Compound, Symmetry, Case, Theory, Remark, Result, observed
CsFeO2, Cmce, -, r2SCAN+U, -, maximum on-site magnetic moment 3.64 μ_B; saturation magnetization 0.00 T; E(lowest non-FM order) − E(FM) -242 meV per magnetic atom, "CsFeO2 (Pbca): ordered moment = 3.9 μB (for Fe, neutron powder diffraction)"
Ca2Cu2Ga, Immm, -, "r2SCAN, from the optical spectrum", -, intraband plasma frequency 4.46 eV, -
SrHBr, P4/nmm, -, LDA, -, atomic volume 20 Å3/atom, volume = 21.99 Å³/atom (diffraction)
LaMoO3, Pnma, -, r2SCAN+U, -, largest altermagnetic splitting between spin-up and spin-down bands 0.16 eV; average altermagnetic (AM) splitting of opposite-spin bands 0.017 eV; energy gain of the most stable altermagnetic configuration over the lowest non-altermagnetic one 11.0 meV per magnetic atom, -
BaIr2Si2, I4/mmm, -, PBEsol, -, atomic volume 20 Å3/atom, -
TlPdNb2O8, P-1, -, r2SCAN, -, maximum on-site magnetic moment 0.55 μ_B; saturation magnetization 0.00 T; E(lowest non-FM order) − E(FM) -3 meV per magnetic atom, -
InOBr, Pmmn, -, PBE, -, atomic volume 25 Å3/atom, -
HfTa2C3, P-3m1, -, AM05, -, formation energy -0.8 eV/atom, -
monoclinic InSe, C2/m, "sheet, 2 layers", HSE06@PBE, -, theoretical energy band gap 2.1 eV, "InSe (layered, R3m): optical gap = 1.73 eV (few layers, 3 layers, 8 K, photoluminescence)"
LiRhPtZn, F-43m, -, r2SCAN, -, theoretical energy band gap 0.0 eV, -
Cu3Au-type Pt3Sn, -, at a pressure of 2 GPa, PBEsol, -, electronic DOS in a window of about ±0.2 eV centered on the Fermi energy 0.293 states/eV per atom; average Fermi velocity 3.148 10⁵ m/s; direction-averaged ω_p 2.392 eV; direction-averaged resistivity scaling figure of merit (ρ_0λ) 30.04 10⁻¹⁶ Ω m², -
Y2ScIn3, P4/mmm, -, PBE, -, bulk modulus B_0 60 GPa, -
Li2MoO4, Fd-3m, -, AM05, -, min. optical phonon freq. at Γ (imag. as negative) 119.1 1/cm, -
AlBPSb, P3m1, at 9 GPa, PBEsol+D3(BJ), -, atomic volume 18 Å3/atom, -
Ba2HfMoO6, P4/mmm, -, r2SCAN+U, -, volumetric mass density 7.61 g/cm^3; energy relative to the most stable decomposition products 18 meV atom⁻¹; density of states at the Fermi level 0.08 per eV per atom, -
Ni6Ge2C, P-62m, -, r2SCAN, -, volumetric mass density 8.92 g/cm^3; energy of cohesion 4.89 eV/atom; density of states at the Fermi level 0.288 per eV per atom, -
Rb2NbVO6, P21/m, -, PBEsol, -, formation energy -2.5 eV/atom, -
CsYO2, I-42d, -, r2SCAN, -, total magnetic moment per atom 0.0 μ_B/atom, -
CoAl2O4, Fd-3m, -, PBEsol, not the ground state, maximum atom-resolved spin moment 2.529 μ_B, "ordered moment = 1.9 μB (spinel, for Co, collinear, along [001])"
"SnSe:Na,Pb ([Na] = 10^18.52 cm⁻³, [Pb] = 10^18.4 cm⁻³) grown at 300 °C with anion share 1", -, -, r2SCAN, an upper limit, log10 of the compensating charge concentration in cm⁻³ 12, -
Cs2KAlCl6, Fm-3m, -, r2SCAN+rVV10, -, atomic volume 29 Å3/atom, -
MnFe2Pt, Pmm2, ε_biax = +1% in the (100) plane, PBE, -, total magnetic moment per atom 2.3 μ_B/atom, -
BiCu2I2, P-3m1, -, r2SCAN+rVV10, -, total magnetic moment per atom 0.0 μ_B/atom, -
Ba2ZnN2, I4/mmm, -, HSE06@PBE, -, theoretical energy band gap 1.3 eV, -
cubic Laves phase YRh2, -, -, r2SCAN, -, electronic DOS in a window of about ±0.2 eV centered on the Fermi energy 0.517 states/eV per atom, -
Hf2Os3Al9, Cmcm, -, "a learned potential, Reuss's bound at 300 K, on a structure that the potential relaxed and DFT didn't", -, MLFF Reuss bound on the bulk modulus at T = 300 K 150 GPa, -
MgZn2P2, P-3m1, -, LAK, -, total magnetic moment per atom 0.0 μ_B/atom, -
Ti4ReAl3, I4/mmm, -, r2SCAN, -, volumetric mass density 6.07 g/cm^3; energy of cohesion 5.04 eV/atom; density of states at the Fermi level 0.66 per eV per atom, -
ZnV2O6, P-1, -, r2SCAN, -, volumetric mass density 4.36 g/cm^3; energy relative to the most stable decomposition products 9 meV atom⁻¹; energy of cohesion 5.42 eV/atom, ZnV2O6 (C2): density = 4.35 g/cm³
NaLiS, P4/nmm, -, r2SCAN+U ΔSCF (by force constants at a structure that a learned potential relaxed and DFT didn't), -, FWHM of the Eu²⁺ emission band at 300 K 192 meV, -
ordered HgTe0.75S0.25, P-43m, -, PBEsol, -, atomic volume 32 Å3/atom, -
c-Si, -, -, PET-OMAD-S (machine-learned potential), without LO-TO splitting, highest phonon wavenumber at q = 0 (without LO–TO splitting) 506 1/cm, "highest zone-centre phonon = 15.56 THz, or 519 cm⁻¹ (diamond, Raman spectroscopy)"